{"formula": "amorphous Al0.32Zn0.25P0.23B0.2O1.6", "xc": "r²SCAN+rVV10", "remark": "a learned potential made the glass", "longitudinal sound velocity vl [km s⁻¹]": 5.38, "shear wave speed [km s⁻¹]": 3.01}
{"formula": "tetragonal diiron arsenide", "sg": "P4/nmm", "xc": "revPBE+D3", "longitudinal velocity of sound [km s⁻¹]": 5.07, "shear-wave speed [km s⁻¹]": 2.09, "characteristic Debye temperature Θ [K]": 302, "observed": "Debye temperature 296 K (polycrystal, calorimetric, low-temperature specific heat)"}
{"formula": "antifluorite magnesium germanide", "xc": "rev-vdW-DF2", "longitudinal velocity of sound [km s⁻¹]": 5.96, "shear-wave speed [km s⁻¹]": 3.77, "characteristic Debye temperature Θ [K]": 443, "observed": "Debye temperature 492 K (single crystal, from elastic constants)"}
{"formula": "amorphous silicon calcium magnesium boron oxynitride (Si0.61Ca0.15Mg0.13B0.11O0.748N0.612)", "xc": "r²SCAN+rVV10", "remark": "a learned potential made the glass", "longitudinal sound velocity vl [km s⁻¹]": 7.25, "shear wave speed [km s⁻¹]": 4.05}
{"formula": "ZnTe", "sg": "F-43m", "xc": "revTPSS", "longitudinal velocity of sound [km s⁻¹]": 3.71, "shear-wave speed [km s⁻¹]": 2.03, "characteristic Debye temperature Θ [K]": 218, "observed": "longitudinal speed of sound 3.8 km/s (298 K), Debye temperature 223 K (zincblende, from elastic constants, low-temperature limit)"}